When InBr3 (C2/m) (at 300 K) is calculated with r2SCAN+rVV10, the cubic anharmonicity of the forces at classical thermal amplitudes as a percentage of the harmonic term is 20, the Γ_4ph as a percentage of Γ_total for heat-carrying phonons is 11 and the off-diagonal contribution to lattice thermal conductivity in percent is 7.
We ran DFT-r2SCAN on La3MnN5 (I4/mcm, no. 140) and found that its shear modulus G is 67 GPa and its tensile modulus is 174 GPa.
When the (10-10) surface of wurtzite LiBr (P63mc) is calculated with the study of adsorption in HSE06 (starting from r2SCAN's structures), the H adsorption energy (HSE06) is 2.28 eV.
We ran LDA+U on cubic perovskite lead titanium oxide and found that its harmonic mean of the directional hole effective masses is 0.429 m_e.
When Li2AlRhO4 (P2/m, no. 10) is calculated with SevenNet-0 (machine-learned potential), the average volume per atom is 9.1 Å^3/atom.
We ran DFT-r2SCAN on ZrNi12 (I4/mmm) and found that its ⟨V_Bader⟩(Zr) is 13.1 Å3 and its ⟨V_Bader⟩(Ni) is 11.3 Å3.
We ran DFT-r2SCAN on SrIrTeO6 (P-31c) and found that its elastic tensor component C11 is 228 GPa, its elastic tensor component C12 is 121 GPa, its elastic tensor component C13 is 60.1 GPa, its elastic tensor component C33 is 108 GPa, its elastic tensor component C44 is 42.4 GPa and its elastic tensor component C15 is 14.2 GPa.
When the Na–H complex (Na_Cu–H_i) in cuprite dicopper oxide is calculated with DFT-r2SCAN (remark: Na_Cu–H_i(-1) is lower with its parts further apart; the host may rearrange around H_i(-1)), the binding energy of the complex (Na_Cu× + H_i′ → (Na_Cu–H_i)′, > 0 is attractive) is 0.14 eV.
We ran DFT-r2SCAN on V6Ga2N (I4/mmm, no. 139) and found that its net magnetization is 0.00 μ_B/atom.
We ran DFT-r2SCAN on Mn4Zn2CN (P-3m1, no. 164) and found that its Mn–C nearest-neighbor distance is 2.00 Å, its Mn–N nearest-neighbor distance is 2.02 Å and its Mn–Zn nearest-neighbor distance is 2.67 Å.
We ran r2SCAN+rVV10 shifted to the HSE06 gap on cesium strontium bromide (Pnma, no. 62) and found that its optical absorption edge at 1 μm⁻¹ (direct transitions only) is 5.92 eV, its calculated excess of the optical onset over the energy gap is 0.06 eV, its optical absorption edge at 10 μm⁻¹ (direct transitions only) is 6.63 eV, its direct optical absorption coefficient α at λ = 589 nm is 0.00 per μm and its ideal solar cell efficiency for a 0.5 μm thick absorber with direct absorption only is 0.0 %.
When Y2Sc3S7 (C2/m, no. 12) is calculated with DFT-r2SCAN, the L* value is 51, the CIE 1976 a* coordinate is -2, the CIELAB yellow-blue coordinate b* is -9 and the chroma C* is 9.
We ran DFT-r2SCAN on SrMn2As2 (I4/mmm, no. 139) (at 300 K) and found that its median speed of the phonons responsible for heat conduction along the hardest heat-flow direction is 1.8 km/s and its median relaxation time of heat-carrying phonons along the lowest-κ direction is 9.9 ps.
We ran r2SCANh on LaZrSbO6 (P312, no. 149) and found that its calculated band gap is 4.93 eV.
We ran B3LYP on TiSnS2Te2 (C2, no. 5) and found that its calculated band gap is 2.13 eV.
We ran r2SCAN+SOC on free holes in ScInTe3 (Cmc2_1, no. 36) (remark: The undoped crystal's own electrons and holes change the coefficient by 10 μV/K or more up to 10¹⁸ per cm³ at 600 K and up to 10¹⁹ at 900 K, and the second set's often at heavier doping and lower temperature too. Those values hang on the gap, and on giving electrons and holes the same relaxation time. r2SCAN usually makes a gap too narrow. HSE06 gives these bands a gap of 0.86 eV) and found that its maximum PF/τ at 300 K with a Seebeck coefficient of at least 100 μV/K in magnitude is 2.4 ×10¹⁰ W/(m K² s).
When CaBiS2F (P4/nmm, no. 129) is calculated with r2SCAN+rVV10 shifted to the HSE06 gap, the long-wavelength refractive index is 3.33, the electronic part of the relative permittivity (εel) is 11.1, the refractive index at a wavelength of 589 nm is 3.80, the long-wavelength Δn is 1.100, the double refraction for 589 nm light is 1.486 and the optical absorption edge at 1 μm⁻¹ (direct transitions only) is 1.11 eV.
When Mg2YTaO6 (R3, no. 146) is calculated with r2SCAN+rVV10 (remark: doubtful: it includes the strain energy of another functional's geometry), the E_form is -3.37 eV/atom.
We ran DFT-r2SCAN on RbKCuF6 (P312, no. 149) and found that its principal EFG component Vzz at the Rb site is -1.69 ×10²¹ V/m², its EFG asymmetry parameter η at the Rb site is 0.52, its Rb quadrupolar coupling constant CQ (absolute value) is 5.46 MHz, its frequency of the uppermost Rb NQR line is 2.85 MHz, its principal EFG component Vzz at the K site is 3.44 ×10²¹ V/m² and its EFG asymmetry parameter η at the K site is 0.20.
When LiMgScF6 (P4_2nm, no. 102) is calculated with DFT-r2SCAN, the electron mass m* in the basal (ab) plane is 15 m_e and the me*[001] is 15 m_e.
When trivanadium pentoxide (310) (P2/c, no. 13) is calculated with DFT-r2SCAN, the E_vac − EF is 4.45 eV.
When SnGeS3 (P2_1/c, no. 14) is calculated with DFT-r2SCAN, the cell length a is 7.556 Å, the b is 10.739 Å, the lattice parameter c is 6.848 Å and the β angle is 106.01 °. Measurements on it find b = 10.22, c = 6.873 Å (on the paper's own axes).
When GdBiCu2O2Se2 (P4mm, no. 99) is calculated with DFT-r2SCAN, the average partial charge on gadolinium by Bader partitioning is 2.06 e, the average partial charge on bismuth by Bader partitioning is 1.80 e, the average partial charge on copper by Bader partitioning is 0.36 e, the average partial charge on oxygen by Bader partitioning is -1.30 e and the average partial charge on selenium by Bader partitioning is -0.99 e.
When Pm-3m BaNbO3(111) on R-3m Bi2Te3(0001) is calculated with r2SCAN+rVV10 (remark: this method failed a lab check: work of separation), the work of separation W_sep is 1.53 J/m^2.
When CaBeNbN3 (P2_1/m, no. 11) is calculated with r2SCAN shifted to the HSE06 gap, the calculated excess of the optical onset over the energy gap is 0.27 eV, the optical absorption edge at 10 μm⁻¹ (direct transitions only) is 2.48 eV, the direct optical absorption coefficient α at λ = 589 nm is 1.5 per μm and the ideal solar cell efficiency for a 0.5 μm thick absorber with direct absorption only is 19.9 %.
When Rb3HgNp2O9 (P-3m1, no. 164) is calculated with DFT-r2SCAN, the distance to the convex hull is 67 meV per atom, the cohesive energy Ec is 4.77 eV/atom, the density is 7.38 g/cm³ and the formation energy per atom including spin-orbit coupling is -2.344 eV/atom.
When Y2Pt3GaAl4 (P-4m2, no. 115) is calculated with DFT-r2SCAN, the E_form is -1.06 eV/atom.
When Y2Ir4AlGe3 (P-4m2, no. 115) is calculated with DFT-r2SCAN (remark: metallic, and in good metals electrons carry most of the heat), the B/G ratio is 4.03, the longitudinal wave speed cL is 4.52 km/s, the transverse speed of sound is 1.95 km/s, the average sound speed v_avg is 2.21 km/s, the Debye temperature (ΘD) is 252 K and the glass limit of κ_lat is 0.69 W m⁻¹ K⁻¹.
When Ca2TlIO6 (R3, no. 146) is calculated with evGW0@PBEsol, the calculated minimum direct band gap is 4.637 eV.
When ThCo2P2 (P4/nmm) is calculated with DFT-r2SCAN (remark: metallic, and in good metals electrons carry most of the heat), the B/G ratio is 1.72, the longitudinal wave speed cL is 5.86 km/s, the transverse speed of sound is 3.35 km/s, the average sound speed v_avg is 3.73 km/s, the Debye temperature (ΘD) is 453 K and the glass limit of κ_lat is 1.2 W m⁻¹ K⁻¹.
We ran PET-OMat-S (machine-learned potential) on Cs2Rb2AuBr3 (Cmmm, no. 65) and found that its average volume per atom is 47.4 Å^3/atom.
When Hf5ZrN5 (C2/m) is calculated with phonons alone in r2SCAN, at 300 K, the electron MFP at 300 K from r²SCAN is 5.2 nm.